- CoIr3 [I4/mmm]: DFT-r2SCAN maximum ρλ over the transport axes 8.38 ×10⁻¹⁶ Ω m², transport spin polarization -15 %
- MnPdAs [P21/m]: DFT-r2SCAN volume 15.7 A^3/atom
- YPTeSe3 [P-1]: r2SCAN+rVV10 bulk modulus B 26 GPa
- YCoSn3 [I4mm, No. 107]: DFT-r2SCAN density of states at the Fermi level 0.33 per eV per atom
- Ca6EuO(PO4)4 [R-3m, No. 166]: DFT-r2SCAN ab-plane effective electron mass 0.67 m₀, electron m* (∥ c) 0.56 m₀
- MnFe3O5 [Cmcm]: r2SCAN+U averaged Mn self-IFC 119 N/m, averaged Fe self-IFC 207 N/m, averaged O self-IFC 167 N/m
- Ag2ZrTe3 [C2/m], electrons: r2SCAN + spin-orbit coupling (remark: The undoped crystal's own electrons and holes change the coefficient by 10 μV/K or more up to 10¹⁹ per cm³ at 600 K and up to 10²⁰ at 900 K, and the second set's often at heavier doping and lower temperature too. Those values, of which some even have their sign reversed, hang on the gap, and on giving electrons and holes the same relaxation time. r2SCAN usually makes a gap too narrow) thermopower at 600 K for a doping level of 1e+18 cm⁻³ -127 μV/K, thermopower at 600 K for a doping level of 1e+19 cm⁻³ -418 μV/K, thermopower at 600 K for a doping level of 1e+20 cm⁻³ -244 μV/K, thermopower at 600 K for a doping level of 1e+21 cm⁻³ -52 μV/K
- Ra4Al2O7 [P21/c, No. 14]: DFT-r2SCAN volume 18.3 A^3/atom
- Cd(0001) deposited on ZrN(001): r2SCAN+rVV10 work of separation 1.31 J/m^2, Wad (capped at 2γ_metal) 0.919 J/m^2, Young's contact angle 0 °, equilibrium interface separation deq 3.01 Å
- Rh4Pt3Sn [C2/m, No. 12]: DFT-r2SCAN bandgap calculated with spin–orbit coupling (SOC) 0.00 eV
- CsAuF3 [C2/m, No. 12]: r2SCAN shifted to the HSE06 gap RI (589 nm, ⊥ bc plane) 1.65, refractive index along the b axis at 589 nm 3.11, refractive index along the c axis at 589 nm 4.08
- diamond cubic Si, complex of substitutional gallium and fluorine at an interstitial site: DFT-HSE06 (remark: shallow levels aren't counted) energetically favoured charge state throughout the gap 0 e
- Ba3Cr2O8 [R-3m, No. 166], (10-10)-plane biaxial strain: +1.5%: DFT-PBEsol volume 15.4 A^3/atom; vs lab value: unstrained Ba3Cr2O8 (R-3m): volume 15.74 Å³/atom (diffraction)
- Ti4ZrSe10 [P-3m1], +0.75% shear strain between [1-100] and [11-20]: HSE06+D3(BJ) (remark: doubtful) calculated electronic band gap 0.20 eV
- C10H12ClNO2 [P-1, No. 2]: r2SCAN+rVV10 average QTAIM atomic volume of C 9.0 Å3, average QTAIM atomic volume of H 6.1 Å3, average QTAIM atomic volume of O 15.7 Å3, average QTAIM atomic volume of N 13.5 Å3, average QTAIM atomic volume of Cl 31.6 Å3
- ZrPt6Ga [P4/mmm, No. 123]: DFT-r2SCAN magnetic moment per atom 0.00 μB per atom
- ThRu2Ge2 [I4/mmm, No. 139]: DFT-r2SCAN mean net atomic charge of Th from Bader analysis 1.87 e, mean net atomic charge of Ru from Bader analysis -0.70 e, mean net atomic charge of Ge from Bader analysis -0.24 e
- Ag2F(10-10) (P-3m1) grown on Hf2S(0001) (P63/mmc): r2SCAN+rVV10 work of separation 4.09 J/m^2, minimum interfacial distance 2.11 Å, contact potential difference 0.506 eV
- leiteite ZnAs2O4, (001)-oriented surface, O-terminated, with As2O beneath: r2SCAN+rVV10 vertical relaxation of surface oxygen (negative towards the centre of the slab) -0.03 Å
- Ca2AgSn2 [C2/m]: DFT-r2SCAN density of states at the Fermi level 0.33 per eV per atom
- Sc6SiAs2Se3 [C2/m, No. 12]: DFT-r2SCAN mean interband ε″ (800–2500 nm) 3.6
- Sr(001) on C-ended WC(0001) (tungsten carbide structure): r2SCAN+rVV10 work of separation 3.08 J/m^2, Wad (capped at 2γ_metal) 0.837 J/m^2, Young's contact angle 0 °, equilibrium interface separation deq 1.85 Å
- Na5Zr2F13 [C2/m], holes: HSE06 + spin-orbit coupling (remark: The holes are so heavy that they may hop rather than move in bands, which the calculation assumes) thermopower at 900 K for a doping level of 1e+18 cm⁻³ 854 μV/K, thermopower at 900 K for a doping level of 1e+19 cm⁻³ 656 μV/K, thermopower at 900 K for a doping level of 1e+20 cm⁻³ 458 μV/K, thermopower at 900 K for a doping level of 1e+21 cm⁻³ 258 μV/K
- Fm-3m Rb2S(110) on I4/mmm Na2HgO2(110): r2SCAN+rVV10 with HSE06 band edges valence band step from Na2HgO2 to Rb2S 0.973 eV, conduction band step from Na2HgO2 to Rb2S 1.14 eV